Simulation summary

r2SCAN+rVV10 run on Cs3H2I (No. 164) finished: field gradient Vzz (H) = -0.023 ×10²¹ V/m², field gradient's asymmetry (H) = 0.00, quadrupole coupling size (H) = 0.0016 MHz, highest NQR line (H) = 0.0012 MHz, field gradient Vzz (I) = 6.62 ×10²¹ V/m², field gradient's asymmetry (I) = 0.00
RPA@PBEsol run on CdI2-type HfTe2 (remark: doubtful: it includes the strain energy of another functional's geometry) finished: formation energy = -0.90 eV per atom
r2SCAN meta-GGA run on In3GaO6 (No. 148) finished: electron Frohlich coupling = 0.953, electron polaron binding = 69 meV, electron polaron mass = 0.25 m_e, mean longitudinal polar phonon = 71 meV
DFT (PBEsol) run on In3GaN2Sb2 (Pm) finished: volume = 20.9 Å³ per atom
r2SCAN+rVV10 run on Rb2CdU3S8 (No. 160) finished: hole mass (in the ab plane) = 14 m_e
r2SCAN meta-GGA run on matlockite-type PbBrF finished: volume = 22.5 Å³ per atom; vs experiment: volume 22.10 Å³/atom (diffraction)
r2SCAN meta-GGA run on MgAlB14 (No. 74) finished: nearest neighbours (B–B) = 1.72 Å, nearest neighbours (Al–B) = 2.10 Å, nearest neighbours (Mg–B) = 2.42 Å
DFT (PBEsol) run on ThCdNAs (No. 166), uniaxially strained by -1.5% along [11-20] finished: lowest optical phonon at the zone centre (negative if imaginary) = 62.15 cm⁻¹